Computed values

According to GGA-PBEsol, Nb3W2Mo [P2/m] (+1.5% uniaxial strain along [001]) has a cell volume per atom of 16.5 A^3/atom.
According to r²SCAN, Sc<sub>4</sub>PtAu<sub>2</sub>Zn [R-3m, #166] has a cell volume per atom of 18.8 A^3/atom.
At the r²SCAN+rVV10 level, SrRhGe [P4/nmm, #129] shows a cell volume per atom of 24.6 A^3/atom.
At the PET-OMat (a learned potential that was trained on PBE), at its own relaxed structure and not DFT's level, cubic SrTiO<sub>3</sub> [Pm-3m, #221] shows a cell volume per atom of 12.3 A^3/atom. In experiments on SrTiO3 (Pm-3m), the volume is 11.91 Å³/atom (diffraction).
At the r²SCAN level, ZnCr2O4 [Fd-3m] shows a cell volume per atom of 10.3 A^3/atom. As measured, it has a volume of 10.32 Å³/atom (298 K, diffraction).
According to r²SCAN+rVV10, telluronevskite (Bi<sub>3</sub>TeSe<sub>2</sub>) [P-3m1, #164] has a cell volume per atom of 31.7 A^3/atom.
According to r²SCAN, Al<sub>4</sub>NAs<sub>3</sub> [Amm2, #38] ((010) in-plane biaxial strain of +1%) has a cell volume per atom of 19.4 A^3/atom.
According to HSE12, ordered Mg<sub>0.25</sub>Cd<sub>0.25</sub>Zn<sub>0.5</sub> [I4/mmm, #139] has a cell volume per atom of 18.3 A^3/atom.
According to r²SCAN, Sr2Ca3Mg2 [Cmmm] has a cell volume per atom of 40.4 A^3/atom.
At the GGA-PBEsol level, In<sub>2</sub>AlPSb<sub>2</sub> [Cm, #8] shows a cell volume per atom of 29.3 A^3/atom.
At the r²SCAN level, TiAg [P-3m1, #164] (4/4 SL) shows a cell volume per atom of 17.3 A^3/atom. When TiAg (P4/mmm) is measured, the volume is 17.17 Å³/atom (diffraction).
According to r²SCAN, Sc<sub>2</sub>FeRuIn<sub>2</sub> [Amm2, #38] (+2.4% strain applied along the [100] axis) has a cell volume per atom of 17.9 A^3/atom.